Computed values

Crystal, Symmetry, System, Method, Remark, Result, experiment
Ga2AlP3, Imm2, -, DFT-PBEsol, -, calculated band gap 1.47 eV, -
Al₂CS, P3m1, -, DFT (LDA), -, static permittivity 11.4, -
3C-GaP, -, +2.4% (001) biaxial strain, PBE0@PBE, -, calculated smallest direct gap 3.059 eV, "unstrained GaP (zincblende, F-43m): smallest direct gap 2.78 eV (300 K)"
Sn₂PtNiMg₂, P4̄m2, -, "r²SCAN, from the optical spectrum", -, plasma energy of the free electrons 6.47 eV, -
Li2ZnBe2Se4, I-42m, -, r²SCANh, -, energy of formation -0.90 eV per atom, -
AuSb₂, Pa3̄, external pressure of 4 GPa, PET-OMAD-S (machine-learned potential), -, bulk modulus 102 GPa, -
Pb2TeS, P4/mmm, -, DFT-PBEsol, doubtful, highest zone-centre vibration of the computed cell 113.7 cm⁻¹, -
NbSiC₂, P4̄m2, -, MACE-MPA-0 (machine-learned potential), without LO-TO splitting, top optical phonon 515 cm⁻¹, -
Fe₂OBr, P4/mmm, -, r²SCAN+rVV10, -, density 5.44 g/cm³; energy above competing phases 392 meV/atom; cohesive energy 4.15 eV/atom; states at Fermi level 0.24 per eV per atom, -
HfGaBaN₃, Cmcm, -, DFT-r2SCAN, -, density 7.78 g/cm³; energy above competing phases 158 meV/atom; cohesive energy 5.38 eV/atom, -
IrRu₃, P6₃/mmc, -, DFT-r2SCAN, -, shear modulus 199 GPa; Young's modulus 503 GPa, -
wurtzite ZnS, -, uniaxially strained by +1% along [0001], Stillinger-Weber (force field), without LO-TO splitting, top optical phonon 473 cm⁻¹, "unstrained ZnS (F-43m): highest zone-centre phonon 277.5 cm⁻¹ (16 K, Raman scattering)"